Simulation summary

Within PBEsol+DMFT at 600 K, Mn3(BO3)2 in R-3 (double counting: following, kelvin: 600) is found to have a magnetic-ion character at the poorer band edge in DMFT, set to 0 if gapless or if a wide band determines the gap of 0.0 % and an average long-lived magnetic moment of the Mn atoms from DMFT of 4.9 μ_B. Within a learned potential, on a structure that the potential relaxed and DFT didn't, LiGdO2 in P-1 is found to have a V_MLIP (MLIP-relaxed geometry, not DFT-relaxed) of 12.78 Å3/atom, a ΔEf with both energy and relaxation from an ML potential instead of DFT of -3.110 eV per atom and a MLP-predicted formation energy with respect to competing phases for a structure relaxed by the MLP only, without DFT of 54 meV/atom. Within r2SCAN+U, MnSnF6 in Fm-3m is found to have a computed lowest direct bandgap of 2.93 eV. Within DFT (PBEsol), Cu2 O1 in #224 (-0.5% biaxial strain in the (001) plane) is found to have a wavenumber of the lowest-lying optical phonon at the Brillouin zone centre (negative if imaginary) of 64.33 1/cm. Within DFT-LDA, K1 La1 O2 in #166 is found to have a ΔEf of -2.92 eV per atom. Within DFT (r2SCAN), RbKAu2 in R-3m is found to have a theoretical density of 5.47 g cm⁻³ and an atomization energy per atom of 2.35 eV per atom. The (100) surface plane of orthorhombic IrSi (5.6 Å film) was studied in DFT (r2SCAN), where its computed Eg equals 0.00 eV. Within r2SCAN+rVV10, Cl2 O4 Sr1 in #68 is found to have a magnetic moment of 0.00 μ_B/atom. Within optB88-vdW, In in #64 (remark: without LO-TO splitting) is found to have a highest phonon wavenumber at q = 0 (without LO–TO splitting) of 145 1/cm. Ga1 N2 Y1 in #156 (-2.25% biaxial strain in the (11-20) plane) was studied in DFT (PBEsol), where its lattice parameter a equals 3.485 Å, its unit cell dimension c equals 5.327 Å, its theoretical density equals 5.402 g cm⁻³, its mean nearest-neighbour distance equals 2.000 Å, its shortest bond length from N to its first coordination sphere equals 1.905 Å and its distance from nitrogen to the furthest atom in its first coordination sphere equals 2.295 Å. B5 P1 S4 in #156 was studied in hybrid DFT (HSE06), where its ΔEf equals -0.44 eV per atom. O3 Pd1 Sr2 in #71 was studied in TPSS, where its ΔEf equals -2.10 eV per atom. Experiment gives InP (F-43m) at ambient pressure a bulk modulus of 71 GPa (from measured elastic constants). Within PET-OMAD-S (machine-learned potential), zinc-blende InP in F-43m (at 4 GPa) is found to have a bulk modulus B of 84 GPa. Ag2 In3 in #164 was studied in DFT (r2SCAN), where its N(E) within ~0.2 eV of EF equals 0.366 states/eV per atom, its Drude plasma energy ħω_p averaged over directions equals 7.551 eV, its basal-plane Drude plasma energy ħω_p equals 7.384 eV, its c-axis Drude plasma frequency equals 7.876 eV, its (ρλ)_avg over directions equals 11.06 10⁻¹⁶ Ω m² and its basal-plane ρλ equals 11.65 10⁻¹⁶ Ω m². Within DFT (r2SCAN), Se3 Tl2 in #15 is found to have a magnetic moment of 0.00 μ_B/atom. Al1 B1 P2 in #115 was studied in optB88-vdW (remark: doubtful), where its average electron effective mass equals 0.40 m_0. Experimentally, SrSi2 (P4332) has a density of 3.35 g/cm³ (cubic). SrSi2 in P4332 was studied in r2SCAN+rVV10, where its theoretical density equals 3.44 g cm⁻³, its decomposition energy ΔEd (compound minus competing phases) equals -36 meV/atom, its atomization energy per atom equals 4.30 eV per atom and its electronic DOS g(EF) equals 0.12 per eV per atom. Within DFT (r2SCAN), CaB2O4(I) is found to have a static k value of 7.3. CmB6 in #221 was studied in DFT (r2SCAN), where its theoretical density equals 7.47 g cm⁻³, its decomposition energy ΔEd (compound minus competing phases) equals -38 meV/atom, its atomization energy per atom equals 6.32 eV per atom and its electronic DOS g(EF) equals 0.16 per eV per atom. Within hybrid DFT (HSE06), As1 Cs1 Li2 S4 in #121 is found to have a computed Eg of 3.02 eV. Within r2SCAN+D3(BJ), a sheet of MgSn2O3 in Cmme (2 layers) is found to have a computed min. direct gap of 0.843 eV. Experiment gives BP (cubic, F-43m) a formation enthalpy of -29 kcal/mol (295 K, from violet phosphorus). Within DFT (PBEsol), BP in P-6m2 is found to have a ΔEf of 0.78 eV per atom. D022 TiAl3 in #139 was studied in PW91, where its N(E) within ~0.2 eV of EF equals 0.435 states/eV per atom and its average Fermi velocity equals 4.606 10⁵ m/s. Within r2SCAN, from the optical spectrum, CaCuSi in P-6m2 is found to have a Drude plasma frequency of 5.33 eV.